Measured properties

Researchers measured LiFePO4 (Pnma, Z = 4, 293 K, diffraction) and found that its conventional cell volume is 291.3 Å³, or 10.40 Å³ per atom.